At the r²SCAN level, silicon dioxide in P2₁2₁2₁, orthorhombic ((010) biaxial strain, ε = +2%) shows a volume of 15.0 Å³/atom. Measurements on unstrained SiO2 (P3121) find a volume of 12.62 Å³/atom (diffraction).
According to r2SCAN+U, CsK₄Pu₃O₁₂ in C2/m, monoclinic has a net moment of 0.15 μB/atom.
According to r²SCAN, Y3AlO6 in Cmc21 has an electrons per atom (filled shells, Y 4d) of 1.2, a band centre from the valence band top (filled shells, Y 4d) of -2.35 eV, an electrons per atom (filled shells, Al 3p) of 0.7, a band centre from the valence band top (filled shells, Al 3p) of -3.03 eV, an electrons per atom (filled shells, O 2p) of 5.0 and a band centre from the valence band top (filled shells, O 2p) of -1.84 eV.
According to r2SCAN with HSE06 band edges, a missing O atom (v_O) in MgSO₄·H₂O in C2/c, monoclinic (4e (0, 0.88, 0.25), under optimal growth conditions for forming this defect) (remark: further charges may be stable) has a formation energy with Fermi level in mid gap of 2.13 eV.
At the r2SCAN with HSE06 band edges level, an O self-interstitial (Oᵢ) in Ba₂CaPd₃O₆ in Fmmm, orthorhombic shows a unpaired electrons (charge 0) of 2, a unpaired electrons (charge -1) of 1 and a unpaired electrons (charge -2) of 0.00.
According to r²SCAN, Ac₂H₄Te in R3̄m, rhombohedral has an energy above hull of 0.0 meV/atom, a cohesive energy of 3.70 eV/atom, a density of 7.36 g/cm³ and a formation energy with spin-orbit coupling of -1.032 eV/atom.
According to r2SCAN+rVV10, 1L MoSSe (Se side down) on a Ni(111) electrode has a unrelaxed work of separation of 1.183 J/m², a spacing of 2.276 Å, a work function of the contact of 4.992 eV and a change of vacuum level on adding the sheet of 0.254 eV.
At the r2SCAN+rVV10 level, C₁₆H₂₈Cu₄I₄N₄O₂S₂ in P1̄, triclinic shows a mean Bader charge (N) of -1.33 e, a mean Bader charge (H) of 0.07 e, a mean Bader charge (Cu) of 0.46 e, a mean Bader charge (C) of 0.37 e, a mean Bader charge (O) of -1.25 e and a mean Bader charge (S) of -0.04 e.
According to r2SCAN+SOC, positive charge carriers (holes) in BaPt₂S₃ in P4₁2₁2, tetragonal (remark: The undoped crystal's own electrons and holes change the coefficient by 10 μV/K or more up to 10¹⁸ per cm³ at 900 K, and the second set's often at heavier doping and lower temperature too. Those values hang on the gap, and on giving electrons and holes the same relaxation time. r2SCAN usually makes a gap too narrow) has a Seebeck coefficient at 600 K (doping 1e+18 per cm³) of 657 μV/K, a Seebeck coefficient at 600 K (doping 1e+19 per cm³) of 460 μV/K, a Seebeck coefficient at 600 K (doping 1e+20 per cm³) of 273 μV/K and a Seebeck coefficient at 600 K (doping 1e+21 per cm³) of 139 μV/K.
At the r2SCAN+U and HSE06 level, RbFeF4 in P4/mbm (remark: has imaginary modes) shows an electronic permittivity of 2.30, a refractive index of 1.52, a birefringence of 0.001, a reflectance below the gap of 0.042, an electronic polarisability of 6.70 Å³ per formula unit and a highest polar longitudinal frequency of 621 cm-1.
At the r²SCAN level, PrCd3P3 in P63/mmc shows a bulk modulus of 68 GPa.
At the r2SCAN+SOC level, a neutral missing Zn atom (v_Zn) in IrRh₆Zn in P4/mmm, tetragonal (cell size N_atoms = 32) shows a density of states within about 0.4 eV of the Fermi level of 1.086 states/eV per atom.
According to r²SCAN, Al₈N₄P₂SbAs in Cm, monoclinic has a density of 3.586 g/cm³, a mean distance to the nearest neighbour of 2.093 Å, a lattice constant a of 29.18 Å, a lattice constant b of 3.083 Å, a lattice constant c of 5.503 Å and a β of the conventional cell of 96.98 °.
At the r²SCAN level, Sc₂VB₆ in P6/mmm, hexagonal shows an interband ε2 (3 eV) of 10 and an interband ε2 (5 eV) of 8.1.
According to r²SCAN, iridium-193 Mössbauer spectra of MgIrO₄ in P2₁/c, monoclinic has an isomer shift against Ir metal (Ir) of 0.61 mm/s.
According to r2SCAN+rVV10, AlPTe₄ in P4̄2c, tetragonal has a rms displacement along one axis at 298 K (Al) of 0.141 Å, a rms displacement along one axis at 298 K (P) of 0.139 Å and a rms displacement along one axis at 298 K (Te) of 0.150 Å.